DFT results

[GAM] FeSi-type RuSi (P213), -3% biaxial strain in the (111) plane, other dimensions held (remark: doubtful: the gap is so narrow that the bands may be crossed or inverted): calculated smallest direct gap = 0.214 eV; vs expt.: unstrained RuSi (P213): band gap = 0.26 eV (electrical transport)
[B1WC] ZnCd₄S₄Se (P1): calculated smallest direct gap = 1.963 eV
[HISS] CsPbTlCl₆ (P312), +2% biaxial (112̄0) strain at constant perpendicular cell length: calculated smallest direct gap = 3.668 eV
[evGW@r²SCAN] ScAlN₂ (P2/m): calculated smallest direct gap = 2.391 eV
[hybrid DFT (HSE06)] Ga₂AlN₃ (P3m1), under 5 GPa pressure: calculated smallest direct gap = 3.816 eV; vs expt.: Ga2AlN3 (alloy, P63mc): band gap = 4.09 eV (film, photoluminescence peak)
[TASK] In₃Al₂SbAs₄ (R3m): calculated smallest direct gap = 0.346 eV
[B1WC] wurtzite MgTe (P6₃mc), (0001) plane strained biaxially by -1.5%: calculated smallest direct gap = 3.391 eV, elastic strain energy = 2.754 meV atom⁻¹, mean in-plane stress σ∥ (positive = tensile) = -0.955 GPa; vs expt.: unstrained MgTe (β, wurtzite, P63mc): band gap = 3.49 eV (direct)
[DD-r²SCANH] C₁₀H₁₀Fe (P2₁/c), under 2 GPa pressure: calculated smallest direct gap = 6.811 eV